{"formula": "I1 Na1 Ni2 O6", "sg": "R3", "xc": "r2SCAN+U", "magnitude of ms(Ni) with SOC [μ_B]": 1.68}
{"formula": "As1 Hf1 Sb1 Zr1", "sg": "P6₃mc", "xc": "r2SCAN", "(ρλ)_max (worst transport axis) [×10⁻¹⁶ Ω m²]": 48.6}
{"formula": "Sr3Sn2O7", "sg": "I4/mmm", "case": "(110) surface, ending in half a plane of O over Sr3Sn2O3", "xc": "r2SCAN", "energy of filled surface states above the top of the valence band [eV]": 0.23, "empty surface state depth below EC [eV]": 0.46, "scalar surface stress ½ Tr f (positive if tensile) [N/m]": 1.3}
{"formula": "Ag2 Mn1 Se4 Si1", "sg": "I4̄2m", "xc": "r2SCAN+rVV10", "spacing between the uppermost valence band and the next one of like spin [eV]": 0.00}
{"formula": "Co1 Ga1 Sc2", "sg": "Fm3̄m", "xc": "r2SCAN", "bare conduction-electron plasma energy Ep [eV]": 1.96, "ħω of the lowest plasmon [eV]": 13.84, "solar absorptance of an opaque sample [%]": 49, "T_vis of a 10 nm film [%]": 23, "mean imaginary dielectric constant ε₂ due to interband transitions at wavelengths of 800 to 2500 nm": 27}
{"formula": "As1 Bi1 Hf1 Zr1", "sg": "P6₃mc", "xc": "r2SCAN", "electronic DOS at the Fermi energy [per eV per atom]": 0.26}
{"formula": "Fe5 Li5 Ni2 O12", "sg": "P2/m", "xc": "r2SCAN+U", "maximum atomic magnetic moment μ_max [μ_B]": 3.99, "magnetic polarization J [T]": 1.33, "ferromagnetic stabilization energy relative to the lowest competing magnetic order [meV per magnetic atom]": -35}
{"formula": "Bi2FeF8", "sg": "C2/m", "xc": "r2SCAN+U+rVV10", "net spin moment [μB per atom]": 0.00}
{"formula": "IrPtAl2", "sg": "P4/mmm", "xc": "r2SCAN", "real permittivity ε′ at 633 nm": -3.4, "optical dielectric constant (imaginary part, 633 nm)": 11}
{"formula": "O17 Sc4 Si5 Sr1", "sg": "P2₁/m", "xc": "r2SCAN", "G [GPa]": 67.7, "tensile modulus [GPa]": 174, "Poisson's ratio ν": 0.29, "mass density [g/cc]": 3.53, "B [GPa]": 135, "elastic anisotropy (universal index)": 0.42}
{"formula": "AlB2-type calcium diboride", "case": "(213̄0) surface plane", "xc": "r2SCAN", "E_vac − EF [eV]": 2.31}
{"formula": "Cl8 Co2 K1 Mg1", "sg": "P1̄", "xc": "r2SCAN+U+rVV10", "formation enthalpy [eV per atom]": -1.36}
{"formula": "Ir1 Ni6 V1", "sg": "Amm2", "xc": "r2SCAN", "(ρλ)_max (worst transport axis) [×10⁻¹⁶ Ω m²]": 13.9, "degree of transport spin polarisation [%]": 3}
{"formula": "SrAuSn", "sg": "P4/nmm", "xc": "PBEsol", "lowest zone-center optical phonon frequency (negative if imaginary) [cm⁻¹]": 24.78}
{"formula": "Ag2 Cl6 Na1 Y1", "sg": "R3", "xc": "PBEsol", "cell volume per atom [Å³ per atom]": 24.4}
{"formula": "tetragonal cesium superoxide", "case": "biaxially strained by +1.2% in the (001) plane", "xc": "r2SCAN", "remark": "without LO-TO splitting", "highest-frequency Γ mode without LO–TO splitting [cm⁻¹]": 1195, "experiment": "unstrained CsO2 (I4/mmm): highest zone-centre phonon 1136 cm⁻¹ (single crystal, Raman)"}
{"formula": "Ga1 Ti2 V1", "sg": "Cmcm", "xc": "r2SCAN", "mass density [g/cc]": 5.72, "energy relative to competing phases [meV/atom]": -8, "E_coh per atom [eV per atom]": 4.57, "density of states at the Fermi level [per eV per atom]": 0.64}
{"formula": "Ag1 Ba6 Pt3", "sg": "P2₁/m", "xc": "r2SCAN", "electronic DOS at the Fermi energy [per eV per atom]": 0.64}
{"formula": "Cs1 In3", "sg": "I4̄m2", "xc": "r2SCAN", "1D u_rms(Cs) at 0 K [angstrom]": 0.054, "1D u_rms(In) at 0 K [angstrom]": 0.046}
{"formula": "Rh8Sn", "sg": "I4/mmm", "xc": "r2SCAN", "cell volume per atom [Å³ per atom]": 14.4}
{"formula": "Hf4 Rh1 Zn1", "sg": "P4/mmm", "case": "(001) in-plane biaxial strain of +3%, no out-of-plane cell relaxation", "xc": "MACE-MPA-0 (machine-learned potential)", "lowest zone-center optical phonon frequency (negative if imaginary) [cm⁻¹]": 54.12}
{"formula": "amorphous TiO2", "case": "Tl on Ti's site, mean over sites", "xc": "HSE06", "remark": "this method missed its lab check; a learned potential made the glass; only 1 of 6 sites gave a value", "vertical trap level above the valence band edge for q = -1 → 0 [eV]": 0.16, "vertical defect level below Ec, charge state -1 to 0 [eV]": 4.03}
{"formula": "Al5 Cu1 V6", "sg": "Immm", "xc": "r2SCAN", "cell volume per atom [Å³ per atom]": 14.3}
{"formula": "D023 Cu3Zn", "sg": "I4/mmm", "xc": "r2SCAN", "electronic DOS at the Fermi energy [per eV per atom]": 0.24}